| Crystal | Symmetry | Functional | Result | experiment |
|---|---|---|---|---|
| Co6 Fe3 Ge3 O16 | C2 | r²SCAN | highest magnetic moment on any atom 3.63 Bohr magnetons; magnetization 0.89 T; energy of the lowest non-ferromagnetic order relative to the ferromagnetic state -83 meV per magnetic atom | - |
| As | P6/mmm | PBE | atomic volume 20.1 Å³/atom | As (R-3m): volume 21.33 Å³/atom (78 K, diffraction) |
| Li7Mg | P-6m2 | MEAM (force field) | highest zone-center phonon frequency of the computed cell 259.7 cm^-1; ΔE$_{mix}$ vs. P63/mmc Mg and P63/mmc Li -5.138 meV per atom | - |
| CaTl3 | Pm-3m | r²SCAN | atomic volume 28.1 Å³/atom | volume 27.54 Å³/atom (diffraction) |
| Au1 S2 Tl1 | P4/mbm | HSE06 | calculated band gap 0.36 eV | - |
| K2NiCl4 | P4/mmm | r2SCAN+rVV10 | m$_e$* 1.38 mₑ | - |
| manganese(II) orthosilicate | Imma | r2SCAN+U | calculated band gap 2.31 eV | - |
| K2Zn(N3)4 | P-4 | HSE06 | calculated minimum vertical gap between the valence and conduction bands 5.33 eV | - |
| Co1 F6 Ni1 | R$\bar{3}$ | r²SCAN | density 4.45 g/cm³; energy above the convex hull of competing phases 2 meV per atom; E$_{coh}$ 3.88 eV per atom | - |
| Ga1 Li1 S1 Te1 | Pna2$_1$ | r²SCAN | formation enthalpy -0.94 eV per atom | - |
| Co1 F6 O1 V1 | P1 | r2SCAN+rVV10 | calculated minimum vertical gap between the valence and conduction bands 0.90 eV | - |
| MoVC2 | R-3m | PBE | near-Fermi-level density of states (DOS, window half-width ≈ 0.2 eV) 0.580 states/eV per atom; ⟨v$_F$⟩ 4.980 10⁵ m/s | - |